Compound	Method	Volume [Å³/atom]	measured
AlB2-type zirconium diboride	SCAN	10.2	volume = 10.18 Å³/atom (diffraction)